Calculated properties

Experiment gives unstrained NbSe2 (2H, P63/mmc) a band gap of 0 eV (a metal, no gap). When NbSe2 (P63/mmc) (on the lattice of CuSe2) is calculated with HSE06, the calculated band gap is 0.00 eV.
We ran HSE06 on tetragonal In2Ga2P2AsSb (P-4, no. 81) (superlattice with 2/2 periodicity) and found that its calculated band gap is 1.11 eV.
When KNbO3 (R-3) is calculated with HSE06, the calculated band gap is 5.51 eV.
When orthorhombic CuAg2P (Cmmm, no. 65) is calculated with r2SCAN+rVV10, the calculated band gap is 0.00 eV.
We ran PBEsol on orthorhombic Sr2Cr3O3S2 (Pbam, no. 55) and found that its calculated band gap is 0.00 eV.
We ran HSE06 on a chemically disordered alloy of LuVxFe1−xO3 (x = 0.25) (Pnma, no. 62) and found that its calculated band gap is 2.30 eV.
We ran HSE06 on CuGaSnS4 (I-4) and found that its calculated band gap is 2.12 eV.
When tetragonal Cu2InGaSe4 (I-4, no. 82) is calculated with HSE06, the calculated band gap is 1.08 eV.
When monoclinic Na2Cu(AsO4)(CO3) (P21/m, no. 11) is calculated with HSE06, the calculated band gap is 2.45 eV.
When orthorhombic Ag2SbScSe4 (Ama2, no. 40) (at the lattice parameters of Ag2SbGaSe4) is calculated with HSE06, the calculated band gap is 0.58 eV.
We ran HSE06 on monoclinic ZnH4O2Br2 (C2/m, no. 12) and found that its calculated band gap is 4.83 eV.
We ran HSE06 on hexagonal RbBeAs (P63/mmc, no. 194) (at the lattice parameters of RbBeP) and found that its calculated band gap is 1.21 eV.
We ran r²SCAN on rhombohedral Ca3Ir2Zn (R-3c, no. 167) and found that its calculated band gap is 0.00 eV.
We ran optB86b-vdW on alpha-InCl (P213) and found that its calculated band gap is 2.08 eV.
Experimentally, SrRuO3 (Pnma) has a band gap of 0 eV (a metal, no gap). When monoclinic SrRuO3 (Cm, no. 8) is calculated with r²SCAN, the calculated band gap is 0.12 eV.
When Mo2CuRh (P4/mmm) (on the lattice of Mo2IrRh) is calculated with HSE06, the calculated band gap is 0.00 eV.
We ran revTPSS on orthorhombic BaIrIn2 (Cmcm, no. 63) (pressure: 1 GPa) and found that its calculated band gap is 0.00 eV.
We ran PBEsol on monoclinic Mg4CdHgSn2Se8 (Pm, no. 6) (at the lattice parameters of Mg4CdHgZn2Se8) (remark: doubtful: the gap is so narrow that the bands may be crossed or inverted) and found that its calculated band gap is 0.13 eV.
When C5H3Br2N (Fmm2) is calculated with LDA, the calculated band gap is 3.00 eV.
We ran r2SCAN+rVV10 on orthorhombic RbBr·H2O (Pmma, no. 51) and found that its calculated band gap is 4.82 eV.
We ran r2SCANh on rhombohedral ordered Zr0.0625Ti0.9375S2 (R-3m, no. 166) and found that its calculated band gap is 0.32 eV.
We ran evGW0@r2SCAN on MgAs4 (P21/c) and found that its calculated band gap is 0.75 eV.
When ZrSn4O10 (P-1) is calculated with TASK, the calculated band gap is 3.46 eV.
We ran HSE06 on CaOsSi (P4/nmm) and found that its calculated band gap is 0.00 eV.
We ran r²SCAN on tetragonal Cs2Rb2OIBr (I4mm, no. 107) and found that its calculated band gap is 1.50 eV.
We ran HSE06 on HfCoSi (Pnma) and found that its calculated band gap is 0.00 eV.
When rhombohedral Fe3Co3Si2 (R3m, no. 160) is calculated with r²SCAN, the calculated band gap is 0.00 eV.
We ran HSE06 on monoclinic Cs3Ho2ScTe6 (C2/m, no. 12) (remark: 4f levels left out) and found that its calculated band gap is 1.76 eV.
We ran HSE06 on trigonal CuTe (P-3m1, no. 164) and found that its calculated band gap is 0.00 eV.
Experimentally, NbS2 (2H, P63/mmc) has a band gap of 0 eV (a metal, no gap). We ran r2SCAN+rVV10 on 1T-NbS2 (P-3m1, no. 164) and found that its calculated band gap is 0.00 eV.
We ran r2SCAN+SOC on W2ZnO4 (Fd-3m) (-0.75% biaxial strain in the (111) plane) and found that its calculated band gap is 0.00 eV.
When rhombohedral NpOBr (R-3m, no. 166) is calculated with HSE06, the calculated band gap is 2.23 eV.